DFT results

According to r²SCAN, cubic ScCoRuIn (#216) has a plasma frequency of 2.81 eV, a square root of the mean-square Fermi velocity of 2.51 ×10⁵ m/s and a ρ_0 × λ of 17.7 ×10⁻¹⁶ Ω m². At the r²SCAN+U level, rhombohedral CuFeO2 (#161) shows a theoretical density of 4.04 g/cm^3 and an E_compound − E_competing phases of 178 meV/atom. In the lab, CuFeO2 (delafossite, R-3m) shows a density of 5.41 g/cm³. At the r²SCAN level, La3GaSn6 (Cmmm) shows an average net Bader charge per La atom of 1.36 e, an average net Bader charge per Ga atom of -0.35 e and an average net Bader charge per Sn atom of -0.62 e. According to PBEsol, tetragonal HfRuNiSi2 (#119) has a heat of formation of -0.77 eV per atom. At the r²SCAN+SOC level, monoclinic FeCo3 (#11) shows a spin magnetisation of 2.24 T. According to r²SCAN with HSE06 band edges, an oxygen self-interstitial in cubic Mg6GeO8 (#225) (at the allowed chemical potentials that minimize its formation energy) has a formation energy with the Fermi level at midgap of 3.66 eV. At the r²SCAN+rVV10 level, monoclinic KDy(C2O4)(SO4)·H2O (#14) shows an electron effective mass m_n* (density of states) of 4.4 mₑ, an effective density of states in the conduction band at 300 K of 2.3e+20 cm⁻³, an energy of the next conduction band above the lowest one of 0.00 eV, a m_h* of 19 mₑ, a density of states effective mass of holes of 14 mₑ and a valence band effective density of states N_v at 300 K of 1.3e+21 cm⁻³. According to r²SCAN+rVV10, monoclinic LaGaSe2 (#5) has a bulk elastic modulus of 64 GPa. At the r²SCAN level, hexagonal KAu4In6 (#187) shows a DOS at the Fermi level of 0.31 per eV per atom. At the GW (G0W0@r²SCAN) level, rhombohedral CdZnSe2 (#160) shows a calculated band gap of 2.00 eV. As measured, CdZnSe2 (alloy, F-43m) has a band gap of 2.1 eV (experimental value quoted from Adachi's 2009 compilation). According to BEEF-vdW, orthorhombic TiTa2Ge6 (#21) (+0.8% [001] uniaxial strain) (remark: doubtful) has a total energy per atom referenced to zero strain of 0.867 meV/atom. According to r²SCAN, orthorhombic ErWC2 (#62) has a DOS at the Fermi level of 0.28 per eV per atom. At the r²SCAN level, monoclinic Ni4CuGe (#12) shows a ratio of absorption cross-section to particle volume for a small sphere suspended in water at wavelengths of 400 to 700 nm of 20 μm²/μm³ and a ratio of absorption cross-section to particle volume for a small sphere suspended in water at wavelengths of 700 to 1350 nm of 4.7 μm²/μm³. According to r²SCAN+rVV10 shifted to the HSE06 gap, AuBr2 (P-1) has a refractive index extrapolated to infinite wavelength of 3.09, a high-frequency relative permittivity of 9.54, a zero-frequency electronic birefringence Δn(0) of 1.608, a birefringence Δn at 589 nm of 1.738 and a direct absorption onset at α = 1 μm⁻¹ of 1.46 eV. According to r²SCAN+rVV10, TlSbO3 (P-31c) has a minimum antimony–oxygen bond distance d_min of 2.00 Å and a minimum thallium–oxygen bond distance d_min of 2.54 Å. According to HSEsol, orthorhombic MgCd2Zn2S5 (#44) has a bulk elastic modulus of 70 GPa.